DFT results

CdGa2PbAs4 in I-42m, No. 121 | DFT-r2SCAN | wavenumber of the lowest-lying optical phonon at the Brillouin zone centre (negative if imaginary): 54.62 cm-1
Ta5Fe4Ru in P4/mmm | DFT-r2SCAN | d ln M/d ln V: 2.45 | incompressibility K: 221 GPa
ZnInGaO4 in R3m, Cr on Ga's site | r2SCAN with HSE06 band edges | unpaired electron count at charge +3: 0.00 | unpaired electron count at charge +2: 1 | unpaired electron count at charge +1: 2 | unpaired electron count at charge 0: 3
EuAgW2O8 in C2/m | DFT-r2SCAN | mean Ag Bader volume: 19.3 Å^3 | mean Eu Bader volume: 14.4 Å^3 | mean W Bader volume: 9.1 Å^3 | mean O Bader volume: 13.1 Å^3
SrRuTeO6 in P312, No. 149 | DFT-HSE06 | calculated bandgap: 1.90 eV
Sr2LaNi4Ga2 in C2/m, No. 12 | DFT-r2SCAN | calculated bandgap: 0.00 eV
Sr13Al6Si8O in C2/m, neutral Al vacancy, site 4i at 0.07 0 0.31, Al-rich | DFT-r2SCAN (remark: ends as Si on Al's site beside a vacancy of Si) | unrelaxed defect formation energy: 2.26 eV
anti-Ruddlesden-Popper Na4OI2 | DFT-r2SCAN | volume: 24.5 Å3/atom; vs observed: volume 25.03 Å³/atom (diffraction)
Fr6Te2Se in Immm | r2SCAN+rVV10 | ΔH_f: -1.17 eV/atom
HfPdAuZn in F-43m | DFT-r2SCAN | calculated bandgap: 0.00 eV
Ag2ZnAl in P4/mmm | DFT-r2SCAN | Ag 4d partial density of states at the Fermi level per eV per Ag atom: 0.030 | Zn 3d partial density of states at the Fermi level per eV per Zn atom: 0.003 | Al 3p partial density of states at the Fermi level per eV per Al atom: 0.26
FeB-type HfSi, (210) slab, Si-terminated, with Hf beneath | DFT-r2SCAN | displacement of surface silicon atoms away from the middle of the slab: 0.11 angstrom
Sr2MnS3 in Pnma, No. 62, at 600 K | DFT-r2SCAN | a-axis lattice thermal conductivity: 1.1 W/mK | b-direction phonon thermal conductivity k_ph: 1.5 W/mK | lattice thermal conductivity along the c axis: 0.80 W/mK
Li3InH6 in P21/c, No. 14 | DFT-r2SCAN | E above hull: 125 meV/atom | cohesive energy E_c: 2.27 eV/atom | mass per unit volume: 2.47 g/cm3
Sr2Ga2SiO7 in P21, No. 4 | DFT-HSE06 | calculated smallest valence-to-conduction band separation at the same k-point: 5.42 eV | calculated E_gap with SO coupling: 5.28 eV
NiCr2PaO8 in I-4m2, No. 119 | r2SCAN+U | electron effective mass in the ab plane: 6.5 m₀ | m_e* along c: 3.3 m₀
In2Al2N3As in Cm, No. 8 | DFT-PBEsol | volume: 15.5 Å3/atom
NaInO2 in P63/mmc, No. 194 | DFT-r2SCAN | wavenumber of the lowest-lying optical phonon at the Brillouin zone centre (negative if imaginary): 44.75 cm-1 | mean high-frequency relative permittivity: 3.562 | isotropically averaged refractive index n(λ → ∞): 1.887
A15 V3Ga, +5.4% shear strain between [110] and [001] | DFT (LDA) | near-Fermi-level density of states (DOS, window half-width ≈ 0.2 eV): 1.623 states/eV per atom | strain energy: 1.815 meV/atom | shear stress σ_s: 1.188 GPa
Sr2CdUO6 in P21/c | DFT-r2SCAN | phonon free energy at 50 K: 50 meV/atom | phonon free energy at 100 K: 47 meV/atom | phonon free energy at 200 K: 33 meV/atom | phonon free energy at 298 K: 11 meV/atom | phonon free energy at 600 K: -98 meV/atom | phonon free energy at 1000 K: -300 meV/atom
YAgSe2 in P-421m | r2SCAN + spin-orbit coupling | Seebeck coefficient S of the undoped material at 900 K: -121 μV/K
Mo5B6 in Cmmm, No. 65 | anisotropic Eliashberg theory in r2SCAN | T_c (anisotropic Eliashberg, r2SCAN, any SOC correction included): 9.3 K
Cr3Mg4Al4 in Cm, No. 8, on the lattice of Cr3Al4In4 | DFT-HSE06 | highest spin moment of any atom: 4.033 μB
ZrRu2Si2 in I4/mmm, No. 139, (100) slab, 6.1 Å film | HISS | calculated bandgap: 0.00 eV